{"compound": "BaAu2As4", "space_group": "Fddd, #70", "method": "r²SCAN+rVV10", "volume per atom [Å³ per atom]": 24.9}
{"compound": "Mg30MnNbO32", "space_group": "P4/mmm", "method": "r²SCAN+U", "volume per atom [Å³ per atom]": 9.5}
{"compound": "YFe2O4", "space_group": "P-1, #2", "method": "r²SCAN+U", "volume per atom [Å³ per atom]": 12.6}
{"compound": "Y2Si2S7", "space_group": "C2/m, #12", "method": "DFT-r2SCAN", "volume per atom [Å³ per atom]": 24.4}
{"compound": "Sr2YMnO5", "space_group": "Cmc2_1, #36", "method": "r²SCAN+U", "volume per atom [Å³ per atom]": 14.4}
{"compound": "Al2PSb", "space_group": "Fdd2", "system": "I-4 order", "method": "DFT-r2SCAN", "volume per atom [Å³ per atom]": 24.6}
{"compound": "NbWO5", "space_group": "Amm2, #38", "method": "DFT-PBEsol", "volume per atom [Å³ per atom]": 13.4}
{"compound": "HfZr3C", "space_group": "Pm-3m, #221", "method": "DFT-r2SCAN", "volume per atom [Å³ per atom]": 19.7}
{"compound": "MnCd3Te4", "space_group": "P-43m, #215", "method": "DFT-PBEsol", "remark": "not the ground state", "volume per atom [Å³ per atom]": 33.0}
{"compound": "Ca2SnTe3", "space_group": "Immm, #71", "method": "MS0", "volume per atom [Å³ per atom]": 32.9}
{"compound": "LaSb3Se6", "space_group": "P2_1/m, #11", "method": "DFT-HSE06", "volume per atom [Å³ per atom]": 28.3}
{"compound": "ZnGaAl6", "space_group": "P4/mmm", "method": "DFT-r2SCAN", "volume per atom [Å³ per atom]": 15.9}
{"compound": "FeGeO3(OH)", "space_group": "Cc, #9", "method": "DFT-r2SCAN", "volume per atom [Å³ per atom]": 8.7}
{"compound": "Au4GaBi5", "space_group": "C2/m, #12", "method": "r²SCAN+rVV10", "volume per atom [Å³ per atom]": 25.3}
{"compound": "LaNiGa", "space_group": "Pnma, #62", "expt.": "LaNiGa (P21/c): volume = 20.64 Å³/atom (diffraction)", "method": "DFT-r2SCAN", "volume per atom [Å³ per atom]": 19.6}
{"compound": "Ca2SeS", "space_group": "P4/mmm, #123", "method": "DFT-r2SCAN", "volume per atom [Å³ per atom]": 24.6}
{"compound": "Ga2SiS5", "space_group": "P2_1/c, #14", "method": "r²SCAN+rVV10", "volume per atom [Å³ per atom]": 21.7}
{"compound": "Na2HOBr", "space_group": "P2_1/m, #11", "method": "MACE-MPA-0+D3(BJ) (machine-learned potential)", "volume per atom [Å³ per atom]": 16.3}
{"compound": "Nb11V", "space_group": "Cmmm", "method": "PET-OMat-S (machine-learned potential)", "volume per atom [Å³ per atom]": 17.9}
{"compound": "AcNiF6", "space_group": "P-1, #2", "method": "r²SCAN+U", "volume per atom [Å³ per atom]": 12.3}
{"compound": "Fe2MnSi", "space_group": "Fm-3m, #225", "expt.": "volume = 10.92 Å³/atom (diffraction)", "method": "r²SCAN+D3", "volume per atom [Å³ per atom]": 10.7}
{"compound": "InGaF6", "space_group": "P-31c, #163", "method": "DFT-r2SCAN", "volume per atom [Å³ per atom]": 12.6}
{"compound": "Th3P4-type La3S4", "expt.": "volume = 23.76 Å³/atom (diffraction)", "method": "B3LYP", "volume per atom [Å³ per atom]": 25.0}
{"compound": "LiAg2F6", "space_group": "C2/c", "method": "HSEsol", "volume per atom [Å³ per atom]": 12.5}
{"compound": "Cu3AuSn", "space_group": "P2_13, #198", "method": "DFT-r2SCAN", "volume per atom [Å³ per atom]": 15.7}
{"compound": "Li4Mn3Sn2O9", "space_group": "P6_3cm, #185", "method": "DFT-HSE06", "volume per atom [Å³ per atom]": 10.9}
{"compound": "Mg2HfBiO6", "space_group": "R3", "method": "rMS-RPBEl", "volume per atom [Å³ per atom]": 12.3}
{"compound": "MgTiNi2Sn2", "space_group": "R3m, #160", "method": "DFT-r2SCAN", "volume per atom [Å³ per atom]": 18.0}
{"compound": "LiBa4Ta3O12", "space_group": "Im-3m, #229", "expt.": "LiBa4Ta3O12 (P63mc): volume = 13.91 Å³/atom (diffraction)", "method": "SevenNet-0 (machine-learned potential)", "volume per atom [Å³ per atom]": 14.3}
{"compound": "Ag", "expt.": "volume = 16.87 Å³/atom (diffraction)", "method": "optB88-vdW", "volume per atom [Å³ per atom]": 17.8}
{"compound": "Rb2O", "space_group": "I41/amd", "expt.": "Rb2O (Fm-3m): volume = 25.52 Å³/atom (diffraction)", "method": "DFT-r2SCAN", "volume per atom [Å³ per atom]": 28.2}
{"compound": "LiRaFeF6", "space_group": "P312, #149", "method": "r²SCAN+U", "volume per atom [Å³ per atom]": 15.4}